Within PET-OMat-S (machine-learned potential), Ba3STe2 [I4/mmm, tetragonal] is found to have a bulk modulus B of 30 GPa.
Sc3ZrCu2 [P4/mmm, tetragonal] (-2.4% isotropic strain within the (001) plane) was studied in LDA (VWN), where its DOS within ~0.2 eV of E_F equals 1.000 states/eV per atom.
La3Y5S8 [R-3m, rhombohedral] was studied in r2SCAN, where its interband imaginary permittivity ε″ at 0.5 eV equals 21, its interband imaginary permittivity ε″ at 0.75 eV equals 6.1, its interband imaginary permittivity ε″ at 1 eV equals 3.0, its interband imaginary permittivity ε″ at 1.25 eV equals 2.1, its interband imaginary permittivity ε″ at 1.5 eV equals 1.6 and its interband imaginary permittivity ε″ at 2 eV equals 2.0.
Within r2SCAN with spin–orbit coupling, MgTeO4 [Pbcn] is found to have a spin splitting of the valence band of 0.00 meV, a valence-band spin-splitting strength α_v of 0.00 eV Å, a CB spin splitting of 0.00 meV and a k-linear conduction-band spin-splitting coefficient of 0.00 eV Å.
Zr-site Y neighboring Si-site P (YZr–PSi) in zircon-type ZrSiO4 was studied in HSE06, where its (+/0) donor level above the valence band equals 0.04 eV, its (+/0) donor level below the conduction band equals 6.42 eV, its (0/2−) transition level above the valence band equals 5.85 eV and its (0/2−) transition level below the conduction band equals 0.61 eV.
PbSe2 [P-3m1, trigonal] was studied in optB86b-vdW, where its enthalpy of formation equals -0.1 eV per atom.
In the lab, AgSbTe2 (alloy, Fm-3m) shows a longitudinal speed of sound of 2.758 km/s (97% dense, ultrasonic pulse-echo) and a transverse speed of sound of 1.629 km/s (97% dense, ultrasonic pulse-echo). Within PET-MAD-S 1.6 (machine-learned potential), AgSbTe2 [Cmmm, orthorhombic] is found to have a G_VRH of 23.07 GPa, an aggregate Young's modulus Y (VRH) of 59.80 GPa, a ν_VRH of 0.296, a longitudinal sound speed in the polycrystalline material of 3.326 km/s, a transverse sound velocity v_t of the polycrystalline aggregate of 1.790 km/s and a θ_D from the mean sound velocity of 196.0 K.
Sc4PdCu2In [R-3m, rhombohedral] was studied in r2SCAN, where its reflectivity (450 nm) equals 39 %, its reflectivity (550 nm) equals 41 %, its reflectivity (633 nm) equals 43 % and its reflectivity (650 nm) equals 44 %.
Within HSE06, AgHg2GaS4 [I-42m, tetragonal] is found to have a calculated band gap of 1.2 eV.
Within r2SCAN+rVV10, Cs2RbScBi2 [Ibam] is found to have a first-neighbor distance r(Sc–Bi) of 2.96 angstrom, a first-neighbor distance r(Rb–Bi) of 3.65 angstrom and a first-neighbor distance r(Cs–Bi) of 3.92 angstrom.
Within r2SCAN with HSE06 band edges, a holmium dopant on a silver site in BaAg₂MgV₂O₈ [No. 147] (equilibrated with the crystal's decomposition phases) (remark: further charges may be stable) is found to have an E_f(q = +2, E_F = E_VBM) of -1.46 eV, an E_f(q = +1, E_F = E_VBM) of 1.76 eV and an E_f(q = 0, E_F = E_VBM) of 5.36 eV.
Within r2SCAN, HfZrSbAs [P63mc, hexagonal] is found to have an arsenic electric field gradient (V_zz) of 1.55 ×10²¹ V/m², an EFG asymmetry parameter η at the As site of 0.00, an absolute value of eQV_zz/h at the arsenic nucleus of 11.7 MHz and an As NQR frequency ν_NQR (highest line) of 5.83 MHz.
IrPdCuGa [F-43m] (+2% biaxial strain in the (001) plane, other dimensions held) was studied in PET-MAD-S 1.6 (machine-learned potential), where its minimum optical phonon frequency ω_min at the Γ point (imaginary modes negative) equals 126.9 cm^-1.
LiCrGe2O6 [C2/c, monoclinic] was studied in r2SCAN with spin–orbit coupling, where its spin magnetization μ₀M equals 0.31 T.
Within r2SCAN, ScHf2Ir9 [P4/mmm] is found to have a scandium 3d density of states at the Fermi energy per eV per scandium atom of 0.54, a hafnium 5d density of states at the Fermi energy per eV per hafnium atom of 0.48 and an iridium 5d density of states at the Fermi energy per eV per iridium atom of 0.84.
CdZnSeS [P3m1, trigonal] was studied in r2SCAN (remark: signs depend on the cell's orientation), where its d15 equals 7.4 pC/N, its d22 equals 3.5 pC/N, its d31 equals 2.4 pC/N and its d33 equals -3.9 pC/N.
Ag2InGaSeTe3 [P1, triclinic] (under 6 GPa) was studied in HISS+SOC, where its average volume per atom equals 28 Å³ per atom.
Pb2HfO4 [Pbam, orthorhombic] (light: 405, lifetime: 1, gap: HSE06, bands: semilocal) was studied in HSE06, with r2SCAN's spin-orbit correction, where its calculated energy gap of the cell's light-absorbing material equals 2.90 eV.
Within r2SCAN+rVV10, PdSiSeS2 [C2/m, monoclinic] is found to have a single-crystal elastic constant C46 of 2.0 GPa.
MgYIr2Ge2 [P-3m1, trigonal] was studied in PBEsol, where its enthalpy of formation equals -0.7 eV per atom.
Within r2SCAN+rVV10, C9H11AlO2S [P-1, triclinic] is found to have an absolute value of eQV_zz/h at the sulfur nucleus of 34.6 MHz and a S NQR frequency ν_NQR (highest line) of 19.6 MHz.
Within r2SCAN, La2CoSi [P21/m, monoclinic] is found to have a number of electrons in occupied 3p states per Si atom of 3.0 and a centre of gravity of the occupied Si 3p states with respect to the Fermi energy of -2.32 eV.
Sr3CaCuCo3O12 [Pm, monoclinic] was studied in r2SCAN+U, where its magnetic moment on the copper atom equals -0.22 μB.
Dy-site Mg (MgDy) in Na3DyCl6 [P21/c, monoclinic] (under the most favorable growth conditions for the defect) was studied in r2SCAN+rVV10 with HSE06 band edges, where its defect formation energy at mid-gap equals -0.18 eV.
Within r2SCAN, Rh2AuZn3 [P4/mmm, tetragonal] is found to have a single-crystal elastic constant C11 of 214 GPa, a single-crystal elastic constant C12 of 158 GPa, a single-crystal elastic constant C13 of 137 GPa, a single-crystal elastic constant C33 of 250 GPa, a single-crystal elastic constant C44 of 79.2 GPa and a single-crystal elastic constant C66 of 100 GPa.
Within r2SCAN, NbPd4Cu [C2/m] is found to have a number of electrons in occupied 4d states per Nb atom of 4.0, a centre of gravity of the occupied Nb 4d states with respect to the Fermi energy of -3.23 eV, a number of electrons in occupied 4d states per Pd atom of 9.3, a centre of gravity of the occupied Pd 4d states with respect to the Fermi energy of -3.25 eV, a number of electrons in occupied 3d states per Cu atom of 9.7 and a centre of gravity of the occupied Cu 3d states with respect to the Fermi energy of -2.66 eV.
Within r2SCAN, BaZnSi [P63/mmc, hexagonal] is found to have a dω_max/dP of 9.4 cm-1/GPa, a −d ln ω_max/d ln V of 1.74, a minimum mode Grüneisen parameter γ_min (ω ≥ 50 cm-1) of 0.7 and a bulk modulus (K) of 48 GPa.
Within r2SCAN, La3CuZn2 [Cmmm, orthorhombic] is found to have a spectral width of the hyperbolic regime of 0.00 eV and an average interband contribution to Im(ε) in the 800–2500 nm range of 31.
YZrB4 [Pmmm] was studied in r2SCAN, where its enthalpy of formation equals -0.8 eV per atom.
Within r2SCAN+rVV10 shifted to the HSE06 gap, K2Mg3S4 [P2/c, monoclinic] is found to have a photon energy hν at the 1 per micron onset of direct absorption of 4.39 eV, a calculated optical absorption onset relative to E_g of 0.17 eV, a photon energy hν at the 10 per micron onset of direct absorption of 5.13 eV, a 589 nm absorption coefficient due to k-conserving transitions of 0.00 per μm and a limiting efficiency of a 0.5-micrometre-thick solar cell based on the direct absorption spectrum of 0.0 %.
Within r2SCAN, SrAgAuSn2 [I-4m2] is found to have a L* (CIELAB colour) of 74, an a* value of -2, a b* of -7 and a chroma C* of 7.
A neutral Te vacancy defect (VTe) (site 3 of 3) in ordered In0.75Ga0.25Te [Pmmm, orthorhombic] (relative to the pure elements, supercell of 32 atoms) was studied in LDA (remark: doubtful: it includes the strain energy of another functional's geometry), where its formation enthalpy equals 1.7 eV.